Formula	Space group	Case	Theory	Remark	Result	experiment
O₄₈Pb₁₆PtTi₃Zr₁₂	P1	-	r2SCAN	-	bulk modulus 86 GPa	-
As₂Np	P4/nmm	-	r2SCAN	-	net magnetic moment 0.0 μB per atom	-
CuLa₅Ni₄O₂₀Sr₅	P1	-	HSE06	-	sizes of the largest moments within atomic spheres (Ni) 1.37 μB; sizes of the largest moments within atomic spheres (Cu) 0.96 μB; sizes of the largest moments within atomic spheres (O) 0.18 μB	-
Al₃SnSr₂	R3̄m	-	r2SCAN	-	states at the Fermi level per eV per atom of its element (Sr 4d) 0.38; states at the Fermi level per eV per atom of its element (Al 3p) 0.35; states at the Fermi level per eV per atom of its element (Sn 5s) 0.020; states at the Fermi level per eV per atom of its element (Sn 5p) 0.33	-
C₂₂H₁₂O₄	P1̄	-	rVV10	doubtful: the cell isn't fully relaxed; without LO-TO splitting	highest zone-center phonon frequency 3134 cm⁻¹	-
Fe₄VZr₃	P4/mmm	-	r2SCAN	-	mean Bader basin volume (Zr) 14.6 Å³; mean Bader basin volume (V) 12.1 Å³; mean Bader basin volume (Fe) 17.6 Å³	-
AlAuGa	F4̄3m	-	r2SCAN	-	shear modulus 30.9 GPa; Young's modulus 84.8 GPa; Poisson ratio 0.37; density 8.90 g/cm³; hydrostatic bulk modulus 110 GPa; universal anisotropy index 0.83	-
Mn3Si	Fm-3m	-0.5% uniaxial strain along [111]	PBEsol	doubtful	density of states within about 0.2 eV of the Fermi level 0.991 states/eV per atom; mean Fermi velocity 1.802 10⁵ m/s; spin polarisation near the Fermi level 72.60 %; largest spin moment on one atom 2.223 μB; magnetocrystalline anisotropy (positive for an easy axis) 0.001 meV/atom; magnetocrystalline anisotropy per volume (positive for an easy axis) 0.021 MJ/m³	unstrained Mn3Si (Fm-3m): ordered moment = 0.19 μB (single crystal, for Mn, single-crystal neutron diffraction)